First-principles data

formula  space group  theory  Sommerfeld coefficient γ [mJ/(mol K²)]  experiment
LaIn₃  Pm3̄m, #221  PBEsol with the coupling to phonons  8.31  Sommerfeld coefficient 6.28 mJ/(mol K²) (AuCu3 type)
CaSb2  P21/m  PBEsol with the coupling to phonons  2.87  Sommerfeld coefficient 1.779 mJ/(mol K²) (from 0.55 to 4 K, by heat capacity, on a single crystal)
rocksalt ThN  Fm3̄m, #225  PBEsol with the coupling to phonons  3.64  Sommerfeld coefficient 3.12 mJ/(mol K²)
HfN  P6₃/mmc, #194  PBEsol with the coupling to phonons  1.48  HfN (B1, Fm-3m): Sommerfeld coefficient 2.72 mJ/(mol K²) (low-temperature specific heat)
NbC  P6₃/mmc, #194  PBEsol with the coupling to phonons  3.09  NbC (Fm-3m): Sommerfeld coefficient 2.6 mJ/(mol K²) (low-temperature specific heat)